Computed values

Calculations on CaPdZnAl (R3m) with DFT (r2SCAN) yield an energy above hull of 57 meV/atom, a cohesive energy of 3.40 eV/atom, a states at Fermi level of 0.46 per eV per atom, an unenhanced Sommerfeld coefficient of 4.36 mJ/(mol K²) and a density of 4.73 g/cm³.
Calculations on SrCaCu2Si2 (P-3m1) with DFT (r2SCAN) yield an energy above hull of 30 meV/atom, a cohesive energy of 3.90 eV/atom, a states at Fermi level of 0.70 per eV per atom, an unenhanced Sommerfeld coefficient of 9.90 mJ/(mol K²) and a density of 4.03 g/cm³.
With DFT (r2SCAN), we obtain for CuZn11Ga17 (Cm) an energy above hull of 99 meV/atom, a cohesive energy of 2.27 eV/atom, a states at Fermi level of 0.27 per eV per atom, an unenhanced Sommerfeld coefficient of 18.3 mJ/(mol K²) and a density of 6.75 g/cm³.
Calculations on hexagonal CrSi2 with PET-OMAD-S (machine-learned potential) yield a lowest optical phonon at the zone centre (negative if imaginary) of 192.0 cm⁻¹, a mean linear thermal expansion coefficient at 300 K of 7.837 10⁻⁶/K, a thermal expansion coefficient across the c axis at 300 K of 9.046 10⁻⁶/K, a thermal expansion coefficient along the c axis at 300 K of 5.419 10⁻⁶/K, a mean Grüneisen parameter at 300 K of 1.621 and a heat capacity at constant pressure at 300 K of 61.95 J/(mol K). Experiment gives it a linear thermal expansion coefficient of 13 10⁻⁶/K (hexagonal), a linear thermal expansion coefficient of 14.58 10⁻⁶/K (in the basal plane, 295 to 800 K, powder X-ray diffraction), a linear thermal expansion coefficient of 7.4 10⁻⁶/K (along c, 293 to 873 K), a Grüneisen parameter of 2 (295 K, approximate) and a heat capacity of 63.73 J/(mol K) (300 K).